DFT results

r2SCAN gives AlCuS$_4$Zn$_2$ (I$\bar{4}$2m) a phonon cut-off frequency ν$_{max}$ of 468 cm⁻¹, a maximum longitudinal phonon frequency at the Gamma point of 468 cm⁻¹, a first moment of the normalized phonon density of states of 233 cm⁻¹, a Debye temp. (from avg. phonon frequency) of 447 K, a width of the widest forbidden frequency range between phonon bands of 62 cm⁻¹ and a zero-point energy (ZPE) of 43.4 meV per atom.
PBEsol predicts that Au$_3$GaSr$_2$ (Pmm2) has a lowest Γ-point phonon frequency excluding acoustic modes (imaginary reported as negative) of 50.78 cm⁻¹.
r2SCAN+U predicts that LiMnNp2O8 (Cmmm) has a heat of formation of -2.61 eV/atom.
r2SCAN gives Co$_3$Zr$_4$ (C2/m) an average Zr Bader charge of 1.19 e and an average Co Bader charge of -1.59 e.
r2SCAN gives TlSr2NbO6 (P21/c) (at 300 K) a phonon frequency at 50% of cumulative κ$_{lat}$ (grain size 100 nm) of 63 cm⁻¹ and a phonon frequency at 90% of cumulative κ$_{lat}$ (grain size 100 nm) of 294 cm⁻¹.
r2SCAN+U predicts that Cl$_2$F$_4$MoTl$_2$ (C2/m) has a Cl-site V$_{zz}$ of 10.6 ×10²¹ V/m², a Cl-site field-gradient asymmetry parameter of 0.12, an abs(C$_Q$) for Cl of 21.0 MHz, a maximum chlorine nuclear quadrupole resonance (NQR) frequency of 10.5 MHz, a F-site V$_{zz}$ of 7.51 ×10²¹ V/m² and a F-site field-gradient asymmetry parameter of 0.70.
r2SCAN gives CaZnAsCl (R-3m) a band gap E$_g$ neglecting spin-orbit coupling (r2SCAN) of 1.34 eV.
r2SCAN+rVV10 gives Bi2O3 (Fd-3m) an atomic volume of 17.5 A^3/atom. Experimentally, Bi2O3 (P-421c) has a volume of 16.88 Å³/atom (diffraction).
r2SCAN+rVV10 predicts that C$_3$H$_5$N$_5$O$_3$Zn (Cc) has a bulk modulus K of 37 GPa.
r2SCAN gives CuPdSb$_2$Sr (P4/nmm) a density of states at the Fermi energy of 0.38 per eV per atom.
r2SCAN predicts that Au$_2$CaPd (P4/mmm) has a worst-axis resistivity scaling figure of merit ρ$_0$ × λ of 23.0 ×10⁻¹⁶ Ω m².
r2SCAN+rVV10 with HSE06 band edges gives cubic calcium oxide (100) covered by orthorhombic beryllium silicon nitride (010) a ΔE$_v$ (film relative to the substrate) of 1.44 eV and a ΔE$_c$ (film relative to the substrate) of 2.63 eV.
HSE06 predicts that antisite Hg on the Al sublattice in AgAlHg$_2$S$_4$ (I$\bar{4}$2m) has a transition level ε(-/+) measured from the VBM of 0.52 eV and a transition level ε(-/+) measured down from the CBM of 1.04 eV.
r2SCAN+rVV10 with HSE06 band edges gives Cmcm TiSi2(010) on R-3m B(10-11) (remark: this method failed a lab check: a barrier's change between two metals on one substrate) a Schottky barrier to the conduction band of 1.30 eV and a Schottky barrier to the valence band of 0.752 eV.
HSE06 predicts that InPa$_2$Se$_6$ (C2/m) has a maximum magnitude of the atomic-sphere moment μ(Pa) of 0.50 μ_B.
r2SCAN predicts that Y2Al3Ge (Pmm2) has a spectral reflectance R(λ) at 450 nm of 48 %, a spectral reflectance R(λ) at 550 nm of 53 %, a spectral reflectance R(λ) at 633 nm of 59 % and a spectral reflectance R(λ) at 650 nm of 61 %.
r2SCAN+rVV10 gives PbSe$_4$Sr$_3$ (P4/nmm) an atomic volume of 30.1 A^3/atom.
r2SCAN+rVV10 gives R-3m KPrO2(0001) on Imma Zn2SnO4(101) [spinel (111)] an interface separation energy of 1.36 J m⁻², a shortest film–substrate distance of 1.81 angstrom and an interfacial dipole of -2.52 eV.
HSE06 gives RaLa2Mn2O7 (I4/mmm) a maximum magnitude of the atomic-sphere moment μ(Mn) of 3.53 μ_B.
r2SCAN gives KCO$_2$H (Cmcm) (-1% biaxial strain parallel to (100)) (remark: doubtful) a directionally averaged hole effective mass (harmonic mean) of 2.809 m₀.
r2SCAN gives Mg$_3$Pd$_2$Y$_2$ (C2/m) an yttrium 4d density of states at the Fermi energy per eV per yttrium atom of 0.84 and a palladium 4d density of states at the Fermi energy per eV per palladium atom of 0.12.
SCAN predicts that Pb3Hg2ZnTe6 (Cm) has a calculated E$_g$ of 0.76 eV.
r2SCAN gives GaIn$_4$Mg$_4$ (I4/mmm) a real permittivity ε′ at 633 nm of -39 and an imaginary part of the dielectric constant at a wavelength of 633 nm of 26.
HSE06 gives C$_{21}$H$_{15}$NO$_3$ (P$\bar{1}$) a calculated E$_g$ of 2.75 eV.